[r2SCAN] Cr5 Se6 (#163): convex hull distance ΔE_hull = 3 meV atom⁻¹, E_coh = 3.75 eV per atom, density of states at the Fermi energy = 0.37 per eV per atom, bare electronic specific heat coefficient γ = 9.6 mJ/(mol K²), calculated density = 5.59 g/cc
[r2SCAN+rVV10] Cu1 Mo6 Te6 (#12): convex hull distance ΔE_hull = 17 meV atom⁻¹, E_coh = 4.46 eV per atom, density of states at the Fermi energy = 0.32 per eV per atom, bare electronic specific heat coefficient γ = 9.9 mJ/(mol K²), calculated density = 7.33 g/cc, ΔH_f (incl. SOC) = -0.214 eV per atom
[r2SCAN] Ag8 Ga3 (#12): convex hull distance ΔE_hull = 31 meV atom⁻¹, E_coh = 2.84 eV per atom, density of states at the Fermi energy = 0.26 per eV per atom, bare electronic specific heat coefficient γ = 6.7 mJ/(mol K²), calculated density = 9.59 g/cc
[r2SCAN] FrLiCmO3 (#63): convex hull distance ΔE_hull = 0.0 meV atom⁻¹, density of states at the Fermi energy = 0.41 per eV per atom, bare electronic specific heat coefficient γ = 1.17 ×10⁻⁴ k_B/K per atom, calculated density = 8.17 g/cc, net magnetisation = 6 μB per formula unit, ΔH_f (incl. SOC) = -2.380 eV per atom
[r2SCAN] Ni1 Sc1 Y2 (#44): convex hull distance ΔE_hull = 95 meV atom⁻¹, E_coh = 4.37 eV per atom, density of states at the Fermi energy = 1.11 per eV per atom, bare electronic specific heat coefficient γ = 10.48 mJ/(mol K²), calculated density = 4.85 g/cc
[r2SCAN] Au1 Ba4 Pd1 (#123): convex hull distance ΔE_hull = 31 meV atom⁻¹, E_coh = 3.09 eV per atom, density of states at the Fermi energy = 0.63 per eV per atom, bare electronic specific heat coefficient γ = 8.94 mJ/(mol K²), calculated density = 5.87 g/cc, ΔH_f (incl. SOC) = -0.480 eV per atom
[r2SCAN] L21 Ni2HfAl: convex hull distance ΔE_hull = 17 meV atom⁻¹, E_coh = 5.45 eV per atom, density of states at the Fermi energy = 0.67 per eV per atom, bare electronic specific heat coefficient γ = 6.32 mJ/(mol K²), calculated density = 9.72 g/cc, ΔH_f (incl. SOC) = -0.639 eV per atom [measured: Sommerfeld coefficient 10.848 mJ/(mol K²) (Heusler), formation enthalpy -232.8 kJ/mol (high-temperature direct synthesis calorimetry)]
[r2SCAN] Ni15Zn4Al (P4/mmm): convex hull distance ΔE_hull = 18 meV atom⁻¹, E_coh = 4.13 eV per atom, density of states at the Fermi energy = 0.63 per eV per atom, bare electronic specific heat coefficient γ = 29.4 mJ/(mol K²), calculated density = 8.82 g/cc
[r2SCAN] Ag1 Ir1 Mg5 (#123): convex hull distance ΔE_hull = 63 meV atom⁻¹, E_coh = 2.86 eV per atom, density of states at the Fermi energy = 0.34 per eV per atom, bare electronic specific heat coefficient γ = 5.53 mJ/(mol K²), calculated density = 5.11 g/cc, ΔH_f (incl. SOC) = -0.199 eV per atom
[r2SCAN] La1 Pt2 Si2 (#129): convex hull distance ΔE_hull = 0.0 meV atom⁻¹, E_coh = 6.11 eV per atom, density of states at the Fermi energy = 0.49 per eV per atom, bare electronic specific heat coefficient γ = 5.80 mJ/(mol K²), calculated density = 10.62 g/cc, ΔH_f (incl. SOC) = -1.177 eV per atom
[r2SCAN] In2Ga4Sn3 (C2/m): convex hull distance ΔE_hull = 123 meV atom⁻¹, E_coh = 2.76 eV per atom, density of states at the Fermi energy = 0.43 per eV per atom, bare electronic specific heat coefficient γ = 9.09 mJ/(mol K²), calculated density = 6.73 g/cc, ΔH_f (incl. SOC) = 0.123 eV per atom
[r2SCAN] Ga1 P1 Y2 (#63): convex hull distance ΔE_hull = 12 meV atom⁻¹, E_coh = 4.92 eV per atom, density of states at the Fermi energy = 0.41 per eV per atom, bare electronic specific heat coefficient γ = 3.88 mJ/(mol K²), calculated density = 4.90 g/cc
[r2SCAN] Ir1 Ta3 V8 (#160): convex hull distance ΔE_hull = 86 meV atom⁻¹, E_coh = 5.89 eV per atom, density of states at the Fermi energy = 0.70 per eV per atom, bare electronic specific heat coefficient γ = 19.8 mJ/(mol K²), calculated density = 10.9 g/cc, ΔH_f (incl. SOC) = -0.200 eV per atom
[r2SCAN+rVV10] Au2 Cu1 Sn1 Te4 (#121): convex hull distance ΔE_hull = 64 meV atom⁻¹, E_coh = 3.23 eV per atom, density of states at the Fermi energy = 0.43 per eV per atom, bare electronic specific heat coefficient γ = 8.00 mJ/(mol K²), calculated density = 7.58 g/cc, ΔH_f (incl. SOC) = -0.070 eV per atom
[r2SCAN] Pt1 Y1 Zn11 (#12): convex hull distance ΔE_hull = 25 meV atom⁻¹, E_coh = 2.31 eV per atom, density of states at the Fermi energy = 0.32 per eV per atom, bare electronic specific heat coefficient γ = 9.9 mJ/(mol K²), calculated density = 8.39 g/cc, ΔH_f (incl. SOC) = -0.310 eV per atom
[r2SCAN] Nb4 Rh1 Ta5 (#123): convex hull distance ΔE_hull = 54 meV atom⁻¹, E_coh = 7.21 eV per atom, density of states at the Fermi energy = 1.09 per eV per atom, bare electronic specific heat coefficient γ = 25.6 mJ/(mol K²), calculated density = 13.04 g/cc, ΔH_f (incl. SOC) = -0.116 eV per atom